[DFT (PBEsol)] bcc K: cell volume per atom = 71.0 A^3/atom; vs experiment: volume 75.62 Å³/atom (diffraction)